First-principles data

An O-on-F antisite defect in apatite-type Ba5V3O12F was studied in r2SCAN with HSE06 band edges, where its emission linewidth at 300 K for electron capture by the 0 charge state equals 0.61 eV. monoclinic C2H8N4O3 [P2_1/c] was studied in r2SCAN+rVV10, where its number of electrons in occupied 2p states per N atom equals 4.0 and its barycentre of the filled part of the N 2p band referenced to the valence band edge Ev equals -4.94 eV. tetragonal PdPt2Zn3 [P4/mmm] was studied in r2SCAN meta-GGA, where its spectral reflectance R(λ) at 450 nm equals 51 %, its spectral reflectance R(λ) at 550 nm equals 57 %, its spectral reflectance R(λ) at 633 nm equals 60 % and its spectral reflectance R(λ) at 650 nm equals 60 %. hexagonal Sc3As2Se [P6_3/mmc] was studied in revTPSS, where its average DOS within approximately ±0.4 eV of the Fermi level equals 0.311 states/eV per atom. monoclinic Pd6PtIn [C2/m] was studied in r2SCAN meta-GGA, where its Pd-4d N(EF) per eV per Pd atom equals 0.93, its Pt-5d N(EF) per eV per Pt atom equals 1.51, its In-5s N(EF) per eV per In atom equals 0.049 and its In-5p N(EF) per eV per In atom equals 0.22. Within r2SCAN with HSE06's shift, amorphous Ge32As14Se54 (remark: a learned potential made the glass) is found to have a refractive index (1550 nm) of 2.874. monoclinic cesium diuranate [C2/m] ((001) biaxial strain, ε∥ = +2.25%, ε⊥ = 0) was studied in DFT (PBEsol), where its ΔE vs. the undeformed cell equals 12.48 meV atom⁻¹ and its mean in-plane stress σ∥ (positive = tensile) equals 4.274 GPa. Within PET-OMAD-S (machine-learned potential), alpha-gallium oxide is found to have an elastic-constant Debye temperature TD of 593.1 K. Experiment gives Ga2O3 (C2/m) a Debye temperature of 738 K. Within r2SCAN meta-GGA, the ScNi2Ga/6H-SiC(000-1) interface is found to have an interface energy E_int of 1.30 J m-2. Within HSE06 hybrid DFT, tetragonal CdIn2F4 [I4/mmm] is found to have a computed direct band gap of 2.25 eV. Within r2SCAN with HSE06 band edges, Si vacancy in reidite (ZrSiO4) [I41/a] (remark: further charges may be stable) is found to have an emission linewidth at 300 K for electron capture by the -1 charge state of 0.79 eV. Within r2SCAN+rVV10, copper(I) bromide-IV is found to have a bulk modulus divided by modulus of rigidity of 2.27, a longitudinal speed of sound of 2.65 km/s, a transverse acoustic velocity of 1.40 km/s, a Debye sound velocity vD of 1.56 km/s, a Debye temperature θD of 168 K and a minimum phonon thermal conductivity of 0.39 W m⁻¹ K⁻¹. In experiments on CuBr (F-43m), the longitudinal speed of sound is 3.33 km/s (single crystal, low temperature, resonant Brillouin scattering) and the Debye temperature is 163 K (from elastic constants, from the elastic constants measured by Hanson et al.).